First-principles data

Task: estimate the PET-OMAD-S (machine-learned potential) result for Hf₄B₃C (Pm-3m) (remark: without LO-TO splitting).
Answer: highest-frequency Γ mode without LO–TO splitting 592 1/cm

Q: What does LDA give for NaScS2 (P-3m1) (remark: without LO-TO splitting)?
A: The highest-frequency Γ mode without LO–TO splitting is 367 1/cm.

Task: estimate the r2SCAN result for defect chalcopyrite CdGa2S4 (I-4) (remark: without LO-TO splitting).
Answer: highest-frequency Γ mode without LO–TO splitting 363 1/cm
When it is measured, the highest zone-centre phonon is 363 cm⁻¹ (single crystal, room-temperature Raman).

Task: estimate the rVV10 result for HfSn₃S₃Se₅ (P3m1) (uniaxial strain ε = +0.5% along [11-20]) (remark: without LO-TO splitting).
Answer: highest-frequency Γ mode without LO–TO splitting 296 1/cm

Q: What does PET-MAD-S 1.6 (machine-learned potential) give for Tl₂NbSCl₅ (I4mm) (remark: without LO-TO splitting)?
A: The highest-frequency Γ mode without LO–TO splitting is 471 1/cm.

Task: estimate the PET-OMat-S (machine-learned potential) result for Cu₂ZnSiS₃Te (Cm) (remark: without LO-TO splitting).
Answer: highest-frequency Γ mode without LO–TO splitting 458 1/cm

Task: estimate the r2SCAN result for SrCaBr2 (R-3m) (-3% uniaxial strain along [1-100]) (remark: without LO-TO splitting).
Answer: highest-frequency Γ mode without LO–TO splitting 160 1/cm

Task: estimate the PBEsol result for the gallium scandium aluminum nitride GaSc₂AlN₄ (Pmmm) (remark: without LO-TO splitting).
Answer: highest-frequency Γ mode without LO–TO splitting 697 1/cm

Task: estimate the MACE-MPA-0 (machine-learned potential) result for Ga₂InB₂P₅ (Cm) (remark: without LO-TO splitting).
Answer: highest-frequency Γ mode without LO–TO splitting 499 1/cm

Task: estimate the r2SCAN result for silicon-III (uniaxial strain ε = -1.5% along [001]) (remark: without LO-TO splitting).
Answer: highest-frequency Γ mode without LO–TO splitting 471 1/cm
Measurements on unstrained Si (diamond cubic, Fd-3m) find a highest zone-centre phonon of 520 cm⁻¹ (single crystal, micro-Raman).

Q: What does rVV10 give for Bi₂STeCl₂ (P3m1) (uniaxial strain ε = +2% along [0001]) (remark: without LO-TO splitting)?
A: The highest-frequency Γ mode without LO–TO splitting is 238 1/cm.

Task: estimate the PBEsol result for Cu3Si4 (I4/mmm) (remark: without LO-TO splitting).
Answer: highest-frequency Γ mode without LO–TO splitting 396 1/cm

Task: estimate the MACE-MPA-0 (machine-learned potential) result for BaBiO₂I (I4mm) (remark: without LO-TO splitting).
Answer: highest-frequency Γ mode without LO–TO splitting 407 1/cm

Task: estimate the PBEsol result for the francium lithium mercury sulfide FrLiHgS₂ (I-4m2) (remark: without LO-TO splitting).
Answer: highest-frequency Γ mode without LO–TO splitting 301 1/cm

Q: What does r²SCAN+rVV10 give for lead sesquioxide (R-3) (remark: without LO-TO splitting)?
A: The highest-frequency Γ mode without LO–TO splitting is 549 1/cm.

Q: What does Stillinger-Weber (force field) give for CdZn₂S₂Se (C222) (under biaxial strain of +1.5% in the (001) plane, other dimensions fixed) (remark: doubtful: it relaxed to a cell whose proportions differ from the given one's by over 8%; without LO-TO splitting)?
A: The highest-frequency Γ mode without LO–TO splitting is 377 1/cm.

Q: What does r²SCAN+rVV10 give for defect chalcopyrite mercury gallium telluride (remark: without LO-TO splitting)?
A: The highest-frequency Γ mode without LO–TO splitting is 219 1/cm.

Q: What does PBEsol give for WMoSiN (Pmm2) (remark: without LO-TO splitting)?
A: The highest-frequency Γ mode without LO–TO splitting is 537 1/cm.

Task: estimate the HSE06 result for MgCd₂ZnSSe₃ (Pm) (remark: without LO-TO splitting).
Answer: highest-frequency Γ mode without LO–TO splitting 303 1/cm

Task: estimate the r2SCAN result for zinc-blende boron phosphide (F-43m) (remark: without LO-TO splitting).
Answer: highest-frequency Γ mode without LO–TO splitting 818 1/cm
In experiments on BP (F-43m), the highest zone-centre phonon is 794 cm⁻¹ (zinc blende, 300 K, Raman scattering).

Q: What does PBEsol give for CaLa₂CuAl₃Ge₂ (Amm2) (remark: without LO-TO splitting)?
A: The highest-frequency Γ mode without LO–TO splitting is 284 1/cm.

Q: What does Tersoff (force field) give for B3 zinc oxide (uniaxial strain ε = -2.4% along [001]) (remark: without LO-TO splitting)?
A: The highest-frequency Γ mode without LO–TO splitting is 708 1/cm.
In experiments on unstrained ZnO (P63mc), the highest zone-centre phonon is 551.7 cm⁻¹ (single crystal, 10 K, inelastic neutron scattering).

Q: What does MACE-MPA-0 (machine-learned potential) give for Ti₄CoAu intermetallic (P4/mmm) (remark: without LO-TO splitting)?
A: The highest-frequency Γ mode without LO–TO splitting is 299 1/cm.

Task: estimate the PET-MAD-S 1.6 (machine-learned potential) result for SrGeCl₆ (R-3m) (remark: without LO-TO splitting).
Answer: highest-frequency Γ mode without LO–TO splitting 317 1/cm